Experimental results

- NaSbO3 (R-3, hexagonal axes, 30 atoms per cell, diffraction): unit-cell volume (experimental) 387.7 Å³, or 12.92 Å³ per atom
- Fe3O4 (inverse spinel, Fd-3m, Z = 8): unit-cell volume (experimental) 591.9 Å³, or 10.57 Å³ per atom
- Sc2InRu (P4/mmm, 4 atoms per cell, 293 K, diffraction): unit-cell volume (experimental) 76.92 Å³, or 19.23 Å³ per atom
- H5C5IBrN (P-1, 26 atoms per cell, 295 K, diffraction): unit-cell volume (experimental) 388 Å³, or 14.92 Å³ per atom
- AlP (sphalerite, F-43m, Z = 4, 298 K): unit-cell volume (experimental) 162 Å³, or 20.25 Å³ per atom
- SmScO3 (Pnma, Z = 4, diffraction): unit-cell volume (experimental) 254.1 Å³, or 12.70 Å³ per atom
- RbLaTa2O7 (P4/mmm, Z = 1, powder X-ray diffraction): unit-cell volume (experimental) 167.5 Å³, or 15.23 Å³ per atom
- Ba2SnS3F2 (Pnma, 32 atoms per cell, diffraction): unit-cell volume (experimental) 756.9 Å³, or 23.65 Å³ per atom
- N (β, P63/mmc, 4 atoms per cell, below -210.00 °C): unit-cell volume (experimental) 93.81 Å³, or 23.45 Å³ per atom
- C18H19 (P-1, 74 atoms per cell, 133 K, diffraction): unit-cell volume (experimental) 653.1 Å³, or 8.83 Å³ per atom
- NdB6 (Pm-3m, Z = 1, diffraction): unit-cell volume (experimental) 70.36 Å³, or 10.05 Å³ per atom
- SnPb2O4 (PbPb2O4 type, P42/mbc, 28 atoms per cell): unit-cell volume (experimental) 482 Å³, or 17.21 Å³ per atom
- C16H15Si (P-1, Z = 2, 145 K, diffraction): unit-cell volume (experimental) 651.5 Å³, or 10.18 Å³ per atom
- TiN (fcc rocksalt, Fm-3m, 8 atoms per cell, ceramic, X-ray diffraction): unit-cell volume (experimental) 76.33 Å³, or 9.54 Å³ per atom
- Bi2Te2Se (alloy, R-3m, hexagonal axes, 15 atoms per cell, synchrotron powder XRD): unit-cell volume (experimental) 479.7 Å³, or 31.98 Å³ per atom
- (NH4)2SiF6 (K2PtCl6 type, Fm-3m, Z = 4): unit-cell volume (experimental) 588.5 Å³, or 8.65 Å³ per atom
- CoH2Cl2O (Pnma, 24 atoms per cell, 298 K, diffraction): unit-cell volume (experimental) 353.5 Å³, or 14.73 Å³ per atom
- CaSiO3 (P21/c, Z = 12, diffraction): unit-cell volume (experimental) 785.5 Å³, or 13.09 Å³ per atom
- BaTiO3 (tetragonal perovskite, P4mm, 5 atoms per cell, 298 K, diffraction): unit-cell volume (experimental) 64.16 Å³, or 12.83 Å³ per atom
- MnCoSi (Pnma, Z = 4, diffraction): unit-cell volume (experimental) 147.2 Å³, or 12.27 Å³ per atom
- Zr6Cu7Zn16 (G phase, Mg6Cu16Si7 type, Fm-3m, 116 atoms per cell, nominal composition): unit-cell volume (experimental) 1772 Å³, or 15.27 Å³ per atom
- Si3N4 (β, P63/m, Z = 2): unit-cell volume (experimental) 144.6 Å³, or 10.33 Å³ per atom
- ErTc2 (MgZn2 type (C14), P63/mmc, Z = 4): unit-cell volume (experimental) 217.1 Å³, or 18.09 Å³ per atom
- CoBe (CsCl type (B2), Pm-3m, Z = 1): unit-cell volume (experimental) 17.8 Å³, or 8.90 Å³ per atom
- Ti3AlC (perovskite, Pm-3m, Z = 1): unit-cell volume (experimental) 71.78 Å³, or 14.36 Å³ per atom
- Ag5SbS4 (Cmc21, 40 atoms per cell, diffraction): unit-cell volume (experimental) 832.1 Å³, or 20.80 Å³ per atom
- BiSeI (Pnma, 12 atoms per cell, 293 K, diffraction): unit-cell volume (experimental) 388.1 Å³, or 32.34 Å³ per atom
- KAlF4 (P4/mbm, 12 atoms per cell, diffraction): unit-cell volume (experimental) 156.6 Å³, or 13.05 Å³ per atom
- C6H7NOS2 (P21/c, 68 atoms per cell, 296 K, diffraction): unit-cell volume (experimental) 772.8 Å³, or 11.36 Å³ per atom
- PbBi2Se4 (R-3m, hexagonal axes, 21 atoms per cell, electron diffraction): unit-cell volume (experimental) 587.5 Å³, or 27.98 Å³ per atom
- CaCuP (P63/mmc, Z = 2, powder XRD): unit-cell volume (experimental) 111.5 Å³, or 18.58 Å³ per atom
- Zr2CS (P63/mmc, 8 atoms per cell, diffraction): unit-cell volume (experimental) 121 Å³, or 15.12 Å³ per atom